DFT results

| formula | symmetry | case | expt. | method | remark | result |
|---|---|---|---|---|---|---|
| naphthalene (C10H8) | - | - | band gap = 5.0 eV (lower end of the quoted range of measured gaps) | HSE06+D3(BJ) | - | calculated band gap 3.9 eV |
| Al3RhIr2 | Cmmm | (001) plane strained biaxially by -1% | - | DFT-HSE06 | - | lowest optical phonon at the zone centre (negative if imaginary) 115.8 cm⁻¹ |
| MgZn7O8 | Cm | (021) surface, ending in MgZn3O4 over Zn4O4 and, on the other side, ending in Zn4O4 over MgZn3O4 | - | DFT-r2SCAN | - | mean surface energy 1.16 J/m²; filled surface states above valence top 0.30 eV; mean tensile surface stress averaged over directions -1.3 N/m |
| Al3FeZn2O8 | R-3m | - | - | r²SCAN+U | - | field gradient Vzz (Al) 0.72 ×10²¹ V/m²; field gradient's asymmetry (Al) 0.77; quadrupole coupling size (Al) 2.56 MHz; highest NQR line (Al) 0.705 MHz |
| ordered Sc0.125Ga0.875N | Cm | gallium on the scandium site (GaSc), at the chemical potential limit most favorable to the defect | - | r²SCAN with HSE06 band edges | Its formation energy is below zero at every Fermi level, so either the crystal takes up this defect in bulk, or a competing phase that would limit it isn't listed | formation energy with Fermi level at valence band top (charge 0) -1.23 eV |
| Zn2Ag7Ca3 | R-3m | - | - | DFT-HSE06 | doubtful: it includes the strain energy of another functional's geometry | formation energy -0.2 eV/atom |
| C18H16BrFO2 | P1 | - | - | DFT-HSE06 | - | calculated least direct gap 4.92 eV; calculated band gap with spin-orbit coupling 4.85 eV |
| rubidium tetrachloroplatinate(II) (Rb2PtCl4) | P4/mmm | - | - | DFT-HSE06 | - | calculated band gap 3.5 eV |
| C6H10Cl2N2 | C2/c | - | - | r²SCAN+rVV10 | - | energy above hull 163 meV/atom; cohesive energy 4.38 eV/atom; density 1.49 g/cm³ |
| Rb3CeSc2Se6 | C2/m | - | - | r²SCAN+rVV10 | - | electron density of states mass 1.2 m_e; effective density of conduction states at 300 K 3.1e+19 per cm³; distance to the next conduction band of its spin 0.15 eV; distance to the conduction bottom of the other spin 0.04 eV; hole density of states mass 21 m_e; effective density of valence states at 300 K 2.3e+21 per cm³ |
| LaYCu2O2S2 | P4mm | - | - | DFT-r2SCAN | - | mean electron effective mass 0.44 m_e |
| Ag2Au5Cd | Immm | - | - | MACE-MPA-0 (machine-learned potential) | - | formation energy -0.1 eV/atom |
| hexagonal lanthanum sesquioxide | P-3m1 | complex of a lanthanum vacancy and substitutional germanium on the lanthanum site (VLa–GeLa) | - | DFT-HSE06 | the host may rearrange around Ge_La–v_La(-4); Ge_La–v_La(-4) may not be converged; Ge_La–v_La can rearrange into a lower defect | metastable transition level above valence band (-3/-4) 2.97 eV; metastable transition level below conduction band (-3/-4) 2.33 eV |
| Sc2CoO4 | Fd-3m | - | - | r²SCAN+U | - | calculated least direct gap 3.71 eV |
| InRh4Sr2As3 | P-4m2 | - | - | DFT-r2SCAN | - | shear modulus 43.8 GPa; Young's modulus 117 GPa; Poisson ratio 0.33; density 7.98 g/cm³; hydrostatic bulk modulus 115 GPa; universal anisotropy index 0.21 |
| Cu2Cd3P10 | R3m | - | - | DFT-r2SCAN | - | mean Bader charge (Cu) 0.28 e; mean Bader charge (Cd) 0.45 e; mean Bader charge (P) -0.19 e |
| Ag2Mn(BO3)2 | R-3 | - | - | r²SCAN+U | - | mean spins with what they induce (Mn) 3 μB |
| GaMg2N | R-3m | - | - | DFT-r2SCAN | - | bulk modulus 68 GPa |
| Sn3InCu4La2 | P-4m2 | - | - | DFT-r2SCAN | - | unscreened plasma energy of free electrons 4.62 eV; least unscreened plasma energy over polarisations 3.70 eV; lowest plasmon 12.90 eV; sunlight absorbed by an opaque piece 44 %; daylight through a 10 nm film 26 %; width of hyperbolic range 0.00 eV |
| Bi4Pd15Y | P4/mmm | - | - | DFT-r2SCAN | - | colour CIELAB (L*) 83; colour CIELAB (a*) 1; colour CIELAB (b*) 2; colour CIELAB (C*) 2 |
| Ag3YSe3 | R-3 | - | - | HSE06 + spin-orbit coupling | - | undoped conductivity over relaxation time (a, 900 K) 0.00039 ×10¹⁸ per Ω m s; undoped conductivity over relaxation time (c, 900 K) 0.00067 ×10¹⁸ per Ω m s |
| Nb2Te2Se | C2/m | - | - | DFT-r2SCAN | - | lattice constant a 15.11 Å; lattice constant b 3.535 Å; lattice constant c 10.43 Å; density 7.336 g/cm³; mean distance to the nearest neighbour 2.699 Å; β of the conventional cell 122.3 ° |
| SnCaI4 | C2/m | - | - | r²SCAN+rVV10 | - | energy above hull 0.0 meV/atom; cohesive energy 3.10 eV/atom; density 4.55 g/cm³; formation energy with spin-orbit coupling -1.166 eV/atom |
| Ti5HfC6 | C2/m | - | - | DFT-r2SCAN | - | elastic constant (C46) 6.0 GPa |
| Co5Rh6Al5 | Pmma | double counting: fixed, kelvin: 600 | - | PBEsol+DMFT at 600 K with a fixed double counting | - | magnetic ions' share of the states at the poorer edge of the gap by DMFT, taken as 0 if there is no gap or a wide band sets it 0.00 % |
| LaInO3 | P63/mmc | - | - | DFT-HSE06 | - | calculated band gap 3.7 eV |
| Ga6Au3Y2 | P-62m | - | - | DFT-r2SCAN | - | states at the Fermi level per eV per atom of its element (Y 4d) 0.75; states at the Fermi level per eV per atom of its element (Au 5d) 0.069; states at the Fermi level per eV per atom of its element (Ga 4s) 0.038; states at the Fermi level per eV per atom of its element (Ga 4p) 0.29 |
| lanthanum copper oxide (La2CuO4) | Cmce | substitutional cobalt on the copper site (CoCu), site fraction 1/4 | - | DFT (LDA) | - | density of states within about 0.4 eV of the Fermi level 0.248 states/eV per atom; net spin moment of the cell 0.000 μB; largest spin moment on one atom 0.000 μB |
| ScIr3B2 | P6/mmm | - | - | DFT-r2SCAN | - | field gradient Vzz (Sc) -0.30 ×10²¹ V/m²; field gradient's asymmetry (Sc) 0.05; quadrupole coupling size (Sc) 1.58 MHz; highest NQR line (Sc) 0.338 MHz; field gradient's asymmetry (B) 0.01 |
| Zr(HPO3)2 | P-3 | - | - | r²SCAN+rVV10 shifted to the HSE06 gap | - | onset of direct absorption at 1 per μm 6.60 eV; calculated onset above band gap 0.38 eV; onset of direct absorption at 10 per μm 6.87 eV; direct absorption at 589 nm 0.00 per μm; efficiency of an ideal solar cell 0.5 μm thick by direct absorption 0.0 % |
| PdNiLa | Immm | - | - | DFT-r2SCAN | - | quadrupole coupling size (Ni) 4.34 MHz; highest NQR line (Ni) 2.18 MHz; field gradient Vzz (Pd) 7.89 ×10²¹ V/m²; field gradient's asymmetry (Pd) 0.20; quadrupole coupling size (Pd) 126 MHz; highest NQR line (Pd) 37.5 MHz |
| C7H19Cl2CuN3 | P-1 | - | - | r²SCAN+rVV10 | - | electrons per atom (filled shells, N 2p) 3.8; band centre from the valence band top (filled shells, N 2p) -5.79 eV; electrons per atom (filled shells, H 1s) 0.6; band centre from the valence band top (filled shells, H 1s) -5.82 eV; electrons per atom (filled shells, Cu 3d) 9.4; band centre from the valence band top (filled shells, Cu 3d) -2.12 eV |